rhombohedral AgAl6 (space group No. 166), (11-20) slab, 5.7 Å film by r²SCAN+D3(BJ)-ATM (remark: doubtful) → DOS within ~0.2 eV of E_F 0.430 states/eV per atom
cubic MnRhCoSi (space group No. 216), -1% biaxial strain in the (001) plane by WC → DOS within ~0.2 eV of E_F 0.290 states/eV per atom, Fermi velocity averaged over the Fermi surface 5.538 10⁵ m/s, spin polarization near the Fermi level 77.82 %, largest local spin magnetic moment μ_spin 3.212 μB
Rb2UBr6 (space group Fm-3m), +1.5% biaxial strain in the (001) plane by DFT-r2SCAN (remark: doubtful) → DOS within ~0.2 eV of E_F 0.935 states/eV per atom, spin polarization near the Fermi level 100 %
tetragonal TlAu2Sb (space group No. 123) by DFT-PBEsol → DOS within ~0.2 eV of E_F 0.421 states/eV per atom, Fermi velocity averaged over the Fermi surface 10.08 10⁵ m/s
tetragonal ordered Ba0.5Ca0.5PdSi (space group No. 99) by DFT-r2SCAN → DOS within ~0.2 eV of E_F 0.640 states/eV per atom
B2 FeAl, +4.5% shear strain between [001] and [110] by DFT (LDA) → DOS within ~0.2 eV of E_F 1.137 states/eV per atom, Fermi velocity averaged over the Fermi surface 3.183 10⁵ m/s, spin polarization near the Fermi level -55.46 %, largest local spin magnetic moment μ_spin 0.607 μB, strain energy E_s 11.25 meV atom⁻¹, shearing stress 7.197 GPa [measured: unstrained FeAl (Pm-3m): ordered moment 0 μB (for Fe)]
Zr3S2Te4 (space group P3m1) by r²SCAN+D3(BJ) → DOS within ~0.2 eV of E_F 0.146 states/eV per atom
L12 MnNi3 (space group Pm-3m) by MVS → DOS within ~0.2 eV of E_F 0.721 states/eV per atom, Fermi velocity averaged over the Fermi surface 3.557 10⁵ m/s, spin polarization near the Fermi level -56.19 %, largest local spin magnetic moment μ_spin 3.559 μB [measured: ordered moment 3.18 μB (Cu3Au type, ordered, for Mn, 298 K, neutron diffraction)]